DFT results

Experiment gives Na3Sb (P63/mmc) a standard entropy of 176.2 J/(mol K) (298 K). According to GGA-PBEsol, hexagonal Na3Sb has an entropy at 298.15 K of 170.40 J/(mol K).

At the PBEsol, quasi-harmonic to first order, at constant pressure level, PbPaSb (P4/nmm) shows a heat capacity at constant pressure at 300 K by PBEsol of 76.8 J/(mol K).

At the GGA-PBEsol level, Mg4NaK3Sb4 (I4mm) shows a mean linear thermal expansion coefficient at 300 K of 22.41 10⁻⁶/K, a mean Grüneisen parameter at 300 K of 1.253, a heat capacity at constant pressure at 300 K of 294.2 J/(mol K) and an entropy at 298.15 K of 471.8 J/(mol K).

Measurements on FeNbSb (F-43m) at ambient pressure find a linear thermal expansion coefficient of 8 10⁻⁶/K (powder, 300 to 1073 K, high-temperature XRD in He). At the PET-OMAD-S (machine-learned potential) level, FeNbSb half-Heusler (under 6 GPa) shows a lowest optical phonon at the zone centre (negative if imaginary) of 217.6 cm⁻¹, a mean linear thermal expansion coefficient at 300 K of 6.746 10⁻⁶/K, a mean Grüneisen parameter at 300 K of 1.733, a heat capacity at constant pressure at 300 K of 69.12 J/(mol K) and an entropy at 298.15 K of 83.76 J/(mol K).

According to harmonic phonons (PBEsol, with r²SCAN+U's Born charges), TiHg2NaF6 (P-1) (element: Ti) has a ratio of the lowest phonon gap's upper edge to its lower (1 if there is no gap) by PBEsol of 1.02, a zero-point energy by PBEsol of 42.3 meV per atom, a vibrational entropy at 298 K by PBEsol of 342 J/(mol K), a harmonic heat capacity at 298 K by PBEsol of 218 J/(mol K) and a mean frequency of Ti's vibrations by PBEsol of 349 cm⁻¹.

According to GGA-PBEsol, AlCu2Ru (F-43m) has a lowest optical phonon at the zone centre (negative if imaginary) of 176.3 cm⁻¹, a mean linear thermal expansion coefficient at 300 K of 10.44 10⁻⁶/K, a mean Grüneisen parameter at 300 K of 1.944, a heat capacity at constant pressure at 300 K of 94.28 J/(mol K) and an entropy at 298.15 K of 118.92 J/(mol K).

According to PBEsol, harmonic, at constant volume, In4Ba (I4/mmm) (element: Ba) has a harmonic heat capacity at 298 K by PBEsol of 122.5 J/(mol K).

At the PET-OMAD-S (machine-learned potential) level, GaSc2N3 (I4/mmm) shows a lowest optical phonon at the zone centre (negative if imaginary) of 84.23 cm⁻¹, a mean linear thermal expansion coefficient at 300 K of 11.43 10⁻⁶/K, a thermal expansion coefficient across the c axis at 300 K of 14.09 10⁻⁶/K, a thermal expansion coefficient along the c axis at 300 K of 6.115 10⁻⁶/K, a mean Grüneisen parameter at 300 K of 2.323 and a heat capacity at constant pressure at 300 K of 118.56 J/(mol K).

At the PET-OMAD, anharmonic (SCPH), at 300 K (on a structure that the potential relaxed and DFT didn't) level, SnPbGe2Te4 (R3m) (temperature: 300) shows a volume at 300 K by SCPH in a learned potential of 29.34 Å³ per atom and a vibrational entropy at 300 K by SCPH in a learned potential of 393.6 J/(mol K).

At the PBEsol, harmonic level, MgCN2 (R-3m) shows a ratio of the lowest phonon gap's upper edge to its lower (1 if there is no gap) by PBEsol of 1.24, a zero-point energy by PBEsol of 108.5 meV per atom and a vibrational entropy at 298 K by PBEsol of 58.4 J/(mol K).

In the lab, CsH (Fm-3m) shows a heat capacity of 40.6 J/(mol K) (298 K). According to GGA-PBE, rock-salt CsH (Fm-3m) (remark: doubtful) has a mean linear thermal expansion coefficient at 300 K of 44.57 10⁻⁶/K, a mean Grüneisen parameter at 300 K of 1.176, a heat capacity at constant pressure at 300 K of 43.20 J/(mol K) and an entropy at 298.15 K of 74.44 J/(mol K).

Measurements on TiCo2O4 (Fd-3m) find a heat capacity of 160 J/(mol K) (300 K). At the harmonic phonons (r²SCAN+U+rVV10, with PBEsol+U's Born charges) level, spinel TiCo2O4 (Fd-3m) shows a ratio of the lowest phonon gap's upper edge to its lower (1 if there is no gap) by r2SCAN+U of 1.24, a zero-point energy by r2SCAN+U of 66.1 meV per atom, a vibrational entropy at 298 K by r2SCAN+U of 128.1 J/(mol K) and a harmonic heat capacity at 298 K by r2SCAN+U of 135.1 J/(mol K).

At the r²SCAN, harmonic level, ScBiBa2O6 (Fm-3m) shows a ratio of the lowest phonon gap's upper edge to its lower (1 if there is no gap) by r2SCAN of 1.19, a zero-point energy by r2SCAN of 51.4 meV per atom, a vibrational entropy at 298 K by r2SCAN of 256 J/(mol K) and a frequency of the octahedra's tilt (negative if imaginary) by r2SCAN of 35 cm⁻¹.

At the PBEsol, harmonic level, CaNH (R3m) shows a ratio of the lowest phonon gap's upper edge to its lower (1 if there is no gap) by PBEsol of 1.02, a zero-point energy by PBEsol of 132.3 meV per atom and a vibrational entropy at 298 K by PBEsol of 51.9 J/(mol K).

According to GGA-PBEsol, CSi7 (P-4m2) has a lowest optical phonon at the zone centre (negative if imaginary) of 103.7 cm⁻¹, a mean linear thermal expansion coefficient at 300 K of 2.534 10⁻⁶/K, a mean Grüneisen parameter at 300 K of 0.441, a heat capacity at constant pressure at 300 K of 154.88 J/(mol K) and an entropy at 298.15 K of 145.04 J/(mol K).

At the r²SCAN, harmonic level, SmNaO2 (Cccm) shows a ratio of the lowest phonon gap's upper edge to its lower (1 if there is no gap) by r2SCAN of 1.07, a zero-point energy by r2SCAN of 48.5 meV per atom and a vibrational entropy at 298 K by r2SCAN of 99.6 J/(mol K).

At the PET-OMAD, quasi-harmonic to first order, at constant pressure (on a structure that the potential relaxed and DFT didn't) level, Y3TaC2H4 (P-3m1) shows a heat capacity at constant pressure at 300 K by a learned potential of 144 J/(mol K).

At the a learned potential, quasi-harmonic to first order, at constant pressure, on a structure that the potential relaxed and DFT didn't level, Al2MgLa (Cmcm) shows a heat capacity at constant pressure at 300 K by a learned potential of 93.2 J/(mol K).

In the lab, PdS (P42/m) shows a heat capacity of 43.64 J/(mol K) (298.15 K, adiabatic). At the PET-OMAD-S (machine-learned potential) level, PdS (P4_2/mmc) shows a lowest optical phonon at the zone centre (negative if imaginary) of 120.4 cm⁻¹, a mean linear thermal expansion coefficient at 300 K of 8.755 10⁻⁶/K, a thermal expansion coefficient across the c axis at 300 K of 15.39 10⁻⁶/K, a thermal expansion coefficient along the c axis at 300 K of -4.513 10⁻⁶/K, a mean Grüneisen parameter at 300 K of 1.202 and a heat capacity at constant pressure at 300 K of 44.36 J/(mol K).

According to PBEsol, harmonic, Ca2TlSbTe4 (Cmmm) has a ratio of the lowest phonon gap's upper edge to its lower (1 if there is no gap) by PBEsol of 1, a zero-point energy by PBEsol of 18.3 meV per atom, a vibrational entropy at 298 K by PBEsol of 373.6 J/(mol K) and a harmonic heat capacity at 298 K by PBEsol of 195.2 J/(mol K).

Measurements on SrCO3 (Pnma) find a heat capacity of 81.4 J/(mol K) (298 K). Measurements on SrCO3 (SOL-A) find a standard entropy of 23.2 cal/(mol K) (298 K). According to PET-MAD, harmonic (on a structure that the potential relaxed and DFT didn't), SrCO3 (R3m) has a ratio of the lowest phonon gap's upper edge to its lower (1 if there is no gap) by a learned potential of 2.52, a zero-point energy by a learned potential of 95.3 meV per atom, a vibrational entropy at 298 K by a learned potential of 104.0 J/(mol K) and a harmonic heat capacity at 298 K by a learned potential of 82.0 J/(mol K).

At the PBEsol+DMFT at 600 K with a fixed double counting level, monoclinic Co2NiSe4 (double counting: fixed, kelvin: 600) shows a magnetic ions' share of the states at the poorer edge of the gap by DMFT, taken as 0 if there is no gap or a wide band sets it of 0.0 % and an electronic heat capacity coefficient by DMFT of 16.1 mJ/(mol K²).

At the PET-OMAD-S (machine-learned potential) level, Al3NP2 (P3m1) shows an entropy at 298.15 K of 119.58 J/(mol K).

According to a learned potential, quasi-harmonic to first order, at constant pressure, on a structure that the potential relaxed and DFT didn't, Mo2CoGa2B2 (Cmmm) has a heat capacity at constant pressure at 300 K by a learned potential of 146.3 J/(mol K).

In the lab, NbB2 (P6/mmm) at ambient pressure shows a linear thermal expansion coefficient of 8 10⁻⁶/K, a linear thermal expansion coefficient of 5.51 10⁻⁶/K (polycrystal, in the basal plane, 298 to 1023 K, high-temperature X-ray diffraction) and a linear thermal expansion coefficient of 8.5 10⁻⁶/K (powder, along c, 300 K, high-temperature X-ray diffraction). In the lab, NbB2 (hexagonal, P6/mmm) at ambient pressure shows a heat capacity of 48 J/(mol K). At the PET-OMAD-S (machine-learned potential) level, hexagonal NbB2 (under 4 GPa) shows a lowest optical phonon at the zone centre (negative if imaginary) of 412.2 cm⁻¹, a mean linear thermal expansion coefficient at 300 K of 8.079 10⁻⁶/K, a thermal expansion coefficient across the c axis at 300 K of -0.155 10⁻⁶/K, a thermal expansion coefficient along the c axis at 300 K of 24.55 10⁻⁶/K, a mean Grüneisen parameter at 300 K of 2.053 and a heat capacity at constant pressure at 300 K of 50.01 J/(mol K).

In the lab, InN (P63mc) shows a heat capacity of 41.7 J/(mol K) (298 K) and a standard entropy of 10.4 cal/(mol K) (298.15 K). In the lab, InN (wurtzite, P63mc) shows a linear thermal expansion coefficient of 3.8 10⁻⁶/K (298 K). According to GGA-PBEsol, zinc blende InN has a mean linear thermal expansion coefficient at 300 K of 3.859 10⁻⁶/K, a mean Grüneisen parameter at 300 K of 0.745, a heat capacity at constant pressure at 300 K of 39.32 J/(mol K) and an entropy at 298.15 K of 45.86 J/(mol K).

When NbLaO4 (monoclinic fergusonite-type, C2/c) at ambient pressure is measured, the linear thermal expansion coefficient is 17.3 10⁻⁶/K (average below the monoclinic-tetragonal transition). According to GGA-PBEsol, fergusonite NbLaO4 (under 8 GPa) has a lowest optical phonon at the zone centre (negative if imaginary) of 122.0 cm⁻¹, a mean linear thermal expansion coefficient at 300 K of 6.264 10⁻⁶/K, a mean Grüneisen parameter at 300 K of 1.276, a heat capacity at constant pressure at 300 K of 115.26 J/(mol K) and an entropy at 298.15 K of 115.20 J/(mol K).

According to r²SCAN+rVV10, harmonic, at constant volume, NiPdSb2 (P-3m1) (element: Sb) has a harmonic heat capacity at 298 K by r2SCAN of 95.6 J/(mol K).

In the lab, RbBr (Fm-3m) shows a linear thermal expansion coefficient of 39 10⁻⁶/K (295 K, compiled room-temperature measurements), a Grüneisen parameter of 1.37 (298.15 K, thermodynamic), a heat capacity of 51.4 J/(mol K) (283 K) and a standard entropy of 25.88 cal/(mol K) (298 K). At the GGA-PBEsol level, rock salt RbBr shows a mean linear thermal expansion coefficient at 300 K of 39.70 10⁻⁶/K, a mean Grüneisen parameter at 300 K of 1.624, a heat capacity at constant pressure at 300 K of 52.26 J/(mol K) and an entropy at 298.15 K of 108.22 J/(mol K).

When WCaO4 (I41/a) is measured, the linear thermal expansion coefficient is 14.1 10⁻⁶/K (scheelite, polycrystal, 298 to 1123 K, dilatometry), the Grüneisen parameter is 1.248 (tetragonal, 293 K, Hill average of single-crystal elastic constants), the heat capacity is 27.9 cal/(mol K) (292 to 322 K, mean over range) and the standard entropy is 126.4 J/(mol K) (298.15 K, evaluated compilation). At the GGA-PBEsol level, WCaO4 (I4_1/a) shows a lowest optical phonon at the zone centre (negative if imaginary) of 72.90 cm⁻¹, a mean linear thermal expansion coefficient at 300 K of 10.70 10⁻⁶/K, a mean Grüneisen parameter at 300 K of 1.065, a heat capacity at constant pressure at 300 K of 114.66 J/(mol K) and an entropy at 298.15 K of 129.90 J/(mol K).

According to PET-OMAD-S (machine-learned potential), half-Heusler RuNbSb has a lowest optical phonon at the zone centre (negative if imaginary) of 182.5 cm⁻¹, a mean linear thermal expansion coefficient at 300 K of 6.818 10⁻⁶/K, a mean Grüneisen parameter at 300 K of 1.676, a heat capacity at constant pressure at 300 K of 71.04 J/(mol K) and an entropy at 298.15 K of 95.31 J/(mol K).

Measurements on Al4C3 (trigonal, R-3m) at ambient pressure find a standard entropy of 89 J/(mol K) (298.15 K). According to PET-OMAD-S (machine-learned potential), rhombohedral Al4C3 (R-3m) (at 10 GPa) has an entropy at 298.15 K of 84.70 J/(mol K).